{"formula": "Ag₂HgTiF₆", "sg": "P3̄1m", "xc": "r2SCAN+U", "magnetic moment per atom [μB/atom]": 0.0}
{"formula": "GaHf11N12", "sg": "P-6m2", "xc": "DFT-r2SCAN", "magnetic moment per atom [μB/atom]": 0.0}
{"formula": "Ti₂AsPCl₂", "sg": "Pm", "case": "2D slab, 2-layer slab", "xc": "PBE+D3(BJ)", "cleaving energy [J m⁻²]": 0.4}
{"formula": "SrGa₂O₄", "sg": "R3̄m", "xc": "DFT-r2SCAN", "average electron effective mass [m0]": 0.40}
{"formula": "LiF", "sg": "Fm-3m", "observed": "volume = 8.17 Å³/atom (diffraction)", "xc": "DFT (LDA)", "cell volume per atom [Å³ per atom]": 7}
{"formula": "rock-salt TiC", "sg": "Fm-3m", "xc": "DFT-r2SCAN", "D(E) averaged from about 0.4 eV below to about 0.4 eV above EF [states/eV per atom]": 0.140, "direction-averaged ωp [eV]": 3.824, "ρ0λ averaged over transport directions [10⁻¹⁶ Ω m²]": 23.37}
{"formula": "MnFe₂As", "sg": "P4/mmm", "xc": "DFT-r2SCAN", "ρ_calc [g/cc]": 7.71, "energy above the convex hull of competing phases [meV per atom]": 156, "atomisation energy per atom [eV per atom]": 3.92, "D(EF) [per eV per atom]": 0.68}
{"formula": "SnClF", "sg": "Aem2", "xc": "DFT-r2SCAN", "dn_avg/dP [10⁻³ per GPa]": 112.56, "maximum stress-optic coefficient [per TPa]": 64.67, "maximum acousto-optic figure of merit M2 for longitudinal waves [10⁻¹⁵ s³/kg]": 272.9, "maximum n⁷p²/(ρv) for Brillouin scattering [10⁻⁹ m² s/kg]": 1913.1}